DFT results

EuVF₆ in R3̄ / r2SCAN+U / magnetization: 0.75 T / electron spin polarisation at εF: 100 %
BaBiCoO₄ in P1̄ / r2SCAN+U (remark: Some of its fitted couplings may be false, so none of these values can be relied on) / mean-field estimate of the ordering temperature: 47 K / Curie-Weiss temperature θCW: -33 K / magnon energy bandwidth: 7.4 meV / highest magnon speed: 3.3 km s⁻¹ / slowest spin-wave velocity vsw: 0.38 km s⁻¹
Sc₆Sb₃AsSe₂ in C2/m, 121Sb Mössbauer effect / r2SCAN / mean IS (vs. InSb): 1.43 mm/s
Sr₂CoZnO₂Se₂ in P3m1, -1% uniaxial strain along [11-20] / r2SCAN (remark: not the ground state) / net magnetization: 0.38 Bohr magnetons per atom
Na2CuBi in Cmcm / r2SCAN50+SOC / calculated E_gap: 2.52 eV
B2 YIr / r2SCAN+rVV10 / average volume per atom: 19.7 Å³ per atom [lab value: volume = 19.65 Å³/atom (diffraction)]
tantalum disulphide, ultrathin sheet, two layers, turned 180°, S over Ta / LDA / WF: 6.22 eV
ScPt₂Cu in I4/mmm / r2SCAN / Cu NQCC (absolute value): 25.4 MHz / highest NQR transition frequency for Cu: 12.7 MHz